Calculated properties

With HISS+SOC, we obtain for monoclinic ClSTl₃ (C2/m) a calculated band gap of 0.55 eV.
With r²SCAN with independent particles and HSE06's gap, at 589 nm, we obtain for orthorhombic BeC₂CaO₆ (C222₁) (gap: HSE06, wavelength: 589, thickness: 500) a refractive index n at 589 nm (below the direct band gap) of 1.53 and a birefringence at 589 nm (if below the direct band gap) of 0.084.
With r²SCAN, we obtain for the rhombohedral Ir₃La (101̄1) surface (R3̄m) (outermost layer half a plane of La, subsurface Ir) a shift of the outer La atoms toward the vacuum, relative to the slab midplane of -0.30 Å.
With HSE, we obtain for monoclinic CaI₆Pu₂ (C2/m) a calculated direct gap E_g^dir of 0.87 eV.
Calculations on antifluorite Mg₂Pb with r²SCAN+SOC (remark: The undoped crystal's own electrons and holes change the coefficient by 10 μV/K or more up to 10²⁰ per cm³ at 300 K, up to 10²⁰ at 600 K and up to 10²⁰ at 900 K, and the second set's often at heavier doping and lower temperature too. Those values, of which some even have their sign reversed, hang on the overlap, and on giving electrons and holes the same relaxation time. r2SCAN can close a real gap. HSE06 gives these bands no gap) yield a Seebeck coefficient S (undoped, DOS scattering, 300 K) of 34 μV/K, a Seebeck coefficient S (undoped, DOS scattering, 600 K) of 31 μV/K and a Seebeck coefficient S (undoped, DOS scattering, 900 K) of 21 μV/K.
With r²SCAN+D3(BJ), we obtain for a zinc substitutional on antimony in stibioclaudetite (AsO₃Sb) (1 in every 8 substituted) a lattice constant a of 4.605 Å, a unit-cell parameter b of 12.94 Å, a cell parameter along the c axis of 6.693 Å, an avg. dopant–NN distance (3 neighbors) of 1.885 Å and a per-atom volume change ΔV/V_0 of -0.516 %.
Calculations on YGe/GaSb(110) with r²SCAN yield a specific interfacial energy of 0.29 J/m^2.
Calculations on a neutral Hf vacancy (site 1 of 2) in Hf4Ta2Al3C3 (C2/c) (24-atom cell) with BEEF-vdW yield a DOS within ~0.4 eV of E_F of 0.420 states/eV per atom.
Calculations on tetragonal BaCeClO₂ (P4mm) with r²SCAN+U yield an E_above_hull of 71 meV/atom and a mass density of 4.55 g/cc.
With r²SCAN+rVV10, we obtain for orthorhombic MoTe₂ (Cmce) a band gap pressure coefficient of -108 meV/GPa, a calculated V(dE_g/dV) of 3.18 eV, a calculated hydrostatic deformation potential of the lowest direct gap (dE/d ln V) of -0.44 eV and a bulk modulus B of 29.4 GPa. Experiment gives MoTe2 (P63/mmc) a bulk modulus of 39.4 GPa (by x-ray diffraction under pressure, on a powder).
With r²SCAN, we obtain for monoclinic Ce₂Li₃PaS₆ (C2/m) a density of states at the Fermi level with spin-orbit coupling of 0.54 per eV per atom.
Calculations on MgNi2Al (Fm-3m) with r²SCAN yield a bulk resistivity at room temperature of 4.7 μΩ·cm.
Calculations on SrGa2O4 (P21/c) with r²SCAN yield a modulus of rigidity of 40.0 GPa, a Young modulus of 105 GPa, a transverse contraction ratio of 0.31, a mass density of 4.89 g/cc, a bulk modulus B of 88.7 GPa and an elastic anisotropy index Aᵁ of 0.24.
With r²SCAN+rVV10, we obtain for Ge–Te–Se glass (20 at.% Ge, 74 at.% Te and 6 at.% Se) (remark: a learned potential made the glass) a ρ of 5.32 g/cc.
Calculations on Fm-3m Ag(111) on Fd-3m Gd2Sn2O7(110) with r²SCAN+rVV10 (remark: this method failed a lab check: work of separation) yield an interfacial work of separation of 0.712 J/m^2.
With r²SCAN+rVV10 with HSE06 band edges, we obtain for MgGeAs₂(001) (I4̄2d)/PbZrO₃(001) (Pbam) a band offset VBM(MgGeAs₂) − VBM(PbZrO₃) of 1.86 eV and a band offset CBM(MgGeAs₂) − CBM(PbZrO₃) of -0.16 eV.
Calculations on orthorhombic ordered Ga₀.₂Al₀.₈Sb₀.₂As₀.₈ (Imm2) with HSE yield a calculated band gap of 1.49 eV.
With GGA-PBEsol, we obtain for rhombohedral ordered K₀.₅Na₀.₅BaBr₃ (R3) ((0001) biaxial strain, ε = -1.5%) a static dielectric constant ε_0 of 6.1.
With r²SCAN, we obtain for hexagonal AlSn₃Zr₅ (P6₃/mcm) (remark: metallic, and in good metals electrons carry most of the heat) an electronic heat conductivity λ_e at 300 K by the Wiedemann–Franz–Lorenz law of 11 W/(m K), a K/G of 1.54, a longitudinal speed of sound of 5.41 km s⁻¹, a transverse wave speed c_T of 3.19 km s⁻¹, an average speed of sound of 3.54 km s⁻¹, a T_D of 379 K and a theoretical minimum κ_L of 0.85 W/(m K).
With HSE, we obtain for tetragonal OSc₂Sn₂Sr₂ (I4/mmm) a magnetic moment of 0.00 μ_B/atom.
Calculations on monoclinic Ba₂InO₁₁V₃ (P2₁/c) with derived from DFT (r²SCAN) yield an energy gap E_g of the r²SCAN calculation used as input to G₀W₀ of 3.55 eV.
Calculations on orthorhombic BiO₆Rh₃ (Cmmm) with r²SCAN yield a reflectivity (450 nm) of 37 %, a reflectivity (550 nm) of 36 %, a reflectivity (633 nm) of 28 % and a reflectivity (650 nm) of 27 %.
Calculations on tetragonal ordered Hg₀.₂₅Cd₀.₇₅Te (I4̄2m) with r²SCAN+rVV10 with the gap of HSE06, with independent particles yield a thin-film extinction coefficient (k) at λ = 365 nm of 1.21 and a thin-film refractive index (n) at λ = 365 nm of 2.83.
With HSE, we obtain for tetragonal BaIrPb (P4/nmm) (under an applied pressure of 8 GPa) a DOS within ~0.2 eV of E_F of 0.588 states/eV per atom.